| Compound | Symmetry | System | Theory | Result | observed |
|---|---|---|---|---|---|
| 4H-germanium | - | Cd_Ge (site 2 of 2), 1 of 72 replaced | DFT-r2SCAN | cell length a 4.007 Å; unit cell dimension c 13.19 Å; avg. dopant–NN distance (4 neighbors) 2.550 Å; per-atom volume change ΔV/V0 0.572 % | - |
| A15 Ta3Au | Pm-3n, #223 | Fe_Au, 1 of 8 replaced | DFT-r2SCAN | cell length a 5.192 Å; avg. dopant–NN distance (12 neighbors) 2.822 Å; per-atom volume change ΔV/V0 -1.046 % | - |
| In6S7 | P21/m | - | rev-vdW-DF2 | cell length a 9.160 Å; b-axis length 3.914 Å; unit cell dimension c 17.244 Å; lattice parameter β 101.76 degrees | a = 9.088 Å (on the paper's own axes) |
| La2YAlO6 | R-3 | - | DFT-r2SCAN | cell length a 5.757 Å; unit cell dimension c 13.65 Å; mass density 6.226 g cm⁻³; average nearest-neighbor distance 2.052 Å | - |
| HfPtSi | F-43m, #216 | at 7.5 GPa | DFT-r2SCAN | cell length a 5.984 Å; mass density 12.45 g cm⁻³; average nearest-neighbor distance 2.591 Å; shortest Hf–X distance (X in the first shell) 2.591 Å; distance from Hf to its farthest first-shell neighbor 2.591 Å; relative volume variation -3.812 % | - |
| rock-salt indium nitride | - | at 1 GPa | DFT-r2SCAN | cell length a 4.654 Å; mass density 8.489 g cm⁻³; average nearest-neighbor distance 2.327 Å; average distance from the N site to its 6 nearest neighbors 2.327 Å | InN (wurtzite, P63mc) at ambient pressure: density = 6810 kg/m³ (300 K) |
| perite PbBiO2Cl | - | - | PBE+D3 | cell length a 5.658 Å; b-axis length 12.348 Å; unit cell dimension c 5.608 Å | a = 5.627, b = 12.425, c = 5.575 Å (diffraction, on the paper's own axes) |
| Mg4ZnS5 | R3m | -1.5% uniaxial strain along [11-20] | DFT-HSE06 | cell length a 3.969 Å; unit cell dimension c 48.80 Å; mass density 2.443 g cm⁻³; average nearest-neighbor distance 2.410 Å; shortest S–X distance (X in the first shell) 2.347 Å; distance from S to its farthest first-shell neighbor 2.451 Å | - |
| cubic RbCdF3 | Pm-3m | - | DFT-r2SCAN | cell length a 4.428 Å | a = 4.398 Å (cubic perovskite, x-ray diffraction) |
| Mo2IrNiSi2 | F-43m, #216 | - | DFT-r2SCAN | cell length a 11.39 Å; mass density 8.972 g cm⁻³; average nearest-neighbor distance 2.409 Å; shortest Ir–X distance (X in the first shell) 2.453 Å; distance from Ir to its farthest first-shell neighbor 2.566 Å | - |
| Pb3SnS4 | Cmmm | at 6 GPa | DFT-r2SCAN | cell length a 8.160 Å; b-axis length 11.53 Å; unit cell dimension c 4.074 Å; mass density 7.528 g cm⁻³; average nearest-neighbor distance 2.862 Å; shortest S–X distance (X in the first shell) 2.842 Å | - |
| La4GeTe3 | Cmmm | Al substituting for Ge, 1 in 4 | DFT-r2SCAN | cell length a 9.190 Å; b-axis length 12.94 Å; unit cell dimension c 4.554 Å; avg. dopant–NN distance (6 neighbors) 3.146 Å; per-atom volume change ΔV/V0 0.582 % | - |
| Ba5Bi2OTe | P4/mmm, #123 | P_Te, 1 of 4 replaced | DFT-r2SCAN | cell length a 5.210 Å; unit cell dimension c 13.03 Å; avg. dopant–NN distance (6 neighbors) 3.352 Å; per-atom volume change ΔV/V0 -0.832 % | - |
| ZrWS3Se | Pm, #6 | uniaxial [001] strain of +1.5% | r2SCAN+rVV10 | cell length a 5.970 Å; b-axis length 3.431 Å; unit cell dimension c 6.092 Å; mass density 5.992 g cm⁻³; average nearest-neighbor distance 2.479 Å; shortest W–X distance (X in the first shell) 2.440 Å | - |
| sanmartinite (zinc tungstate) | - | - | DFT-HSE06 | cell length a 4.697 Å; b-axis length 5.751 Å; unit cell dimension c 4.908 Å; lattice parameter β 90.83 degrees | a = 4.689 Å (single crystal, 293 K, single-crystal X-ray diffraction, on the paper's own axes) |
| CuTi2Sb3 | P-4m2, #115 | - | DFT-r2SCAN | cell length a 3.784 Å; unit cell dimension c 8.270 Å; mass density 7.357 g cm⁻³; average nearest-neighbor distance 2.780 Å; mean bond length at the Sb site for 5-fold coordination 2.814 Å | a = 3.924, c = 8.645 Å (diffraction) |